Simulation summary

cubic boron nitride, -1.5% strain applied along the [110] axis by GFN1-xTB (tight binding) → cell volume per atom 5.8 A^3/atom [experiment: unstrained BN (F-43m): volume 5.91 Å³/atom (diffraction)]
PbGeF8 [P42/m] by r2SCAN → cell volume per atom 16.6 A^3/atom
antiperovskite Sr3PbO [Pm-3m] by LAK → cell volume per atom 28.7 A^3/atom [experiment: volume 27.32 Å³/atom (diffraction)]
B2 Mo0.5W0.5 by PET-OMAD-S (machine-learned potential) → cell volume per atom 15.5 A^3/atom
ThGe [Fm-3m] by r2SCAN → cell volume per atom 28.3 A^3/atom [experiment: volume 27.72 Å³/atom (diffraction)]
B2 RuGa [Pm-3m] by r2SCAN → cell volume per atom 13.5 A^3/atom [experiment: volume 13.64 Å³/atom (diffraction)]
TlTbP2Se6 [P21] by HSE06+D3 → cell volume per atom 24.7 A^3/atom
bromine monochloride [Cmcm] by r2SCAN+rVV10 → cell volume per atom 28.1 A^3/atom
NbRuAs [Ima2] by r2SCAN → cell volume per atom 15.3 A^3/atom
galena (lead sulfide) [Fm-3m], biaxially strained by +1.5% in the (111) plane by r2SCAN → cell volume per atom 27.0 A^3/atom [experiment: unstrained PbS (Fm-3m): volume 25.98 Å³/atom (200 K, diffraction)]
Hf6CoTe2 [P-62m] by r2SCAN+rVV10 → cell volume per atom 20.1 A^3/atom
CdPb3 [Pm-3m] by r2SCAN → cell volume per atom 29.3 A^3/atom
lutetium [P63/mmc] by PBEsol → cell volume per atom 27.5 A^3/atom [experiment: volume 29.69 Å³/atom (diffraction)]
InAl2P2As [I-4m2] by PBE+D3 → cell volume per atom 23.3 A^3/atom
half-Heusler LiInSn by r2SCAN → cell volume per atom 25.3 A^3/atom [experiment: volume 24.80 Å³/atom (diffraction)]
Ba2FeVO5 [Cmmm] by r2SCAN+U → cell volume per atom 14.0 A^3/atom
defect chalcopyrite HgAl2Te4 by PBEsol → cell volume per atom 31.7 A^3/atom
Rb2PbTe2 [Pnma] by r2SCAN+rVV10 → cell volume per atom 43.5 A^3/atom
Rh2GaAs [Pmc21] by r2SCAN → cell volume per atom 15.3 A^3/atom
zinc-blende silicon carbide, +2.4% strain applied along the [110] axis by GFN1-xTB (tight binding) → cell volume per atom 11.4 A^3/atom [experiment: unstrained SiC (F-43m): volume 10.35 Å³/atom (diffraction)]
B3N2P [I-4m2], biaxially strained by +1% in the (100) plane by MACE-MPA-0+D3(BJ) (machine-learned potential) → cell volume per atom 7.5 A^3/atom
EuPdP [P63/mmc] by r2SCAN → cell volume per atom 20.6 A^3/atom
ZrTiO4 [I-4m2] by r2SCAN → cell volume per atom 12.9 A^3/atom
TlVCl3 [Pnma] by r2SCAN+U+rVV10 → cell volume per atom 24.5 A^3/atom
Cm3O2Cl5 [P21/m] by r2SCAN+rVV10 → cell volume per atom 20.3 A^3/atom
AgCo2F6 [C2/m] by r2SCAN+U → cell volume per atom 12.8 A^3/atom
In3TaF6 [P-31m] by r2SCAN+rVV10 → cell volume per atom 19.3 A^3/atom
ZrTi2Os3 [P4/mmm] by r2SCAN → cell volume per atom 15.6 A^3/atom
strontium uranate [R-3m] by r2SCAN+rVV10 → cell volume per atom 13.6 A^3/atom
ruthenium dioxide [P42/mnm], -1% strain applied along the [001] axis by WC → cell volume per atom 10.4 A^3/atom [experiment: unstrained RuO2 (P42/mnm): volume 10.45 Å³/atom (diffraction)]
TiTeSe [P2/m] by r2SCAN → cell volume per atom 26.1 A^3/atom
Tl4Cr8O25 [P1] by r2SCAN+U → cell volume per atom 16.0 A^3/atom